Calculations on 2H delafossite CrCuO2 (+1.5% (0001) biaxial strain) with HSE yield a highest spin moment of any atom of 2.904 μB. Measurements on unstrained CrCuO2 (R-3m) find an ordered moment of 2.8 μB (single crystal, for Cr, 5 K, neutron diffraction).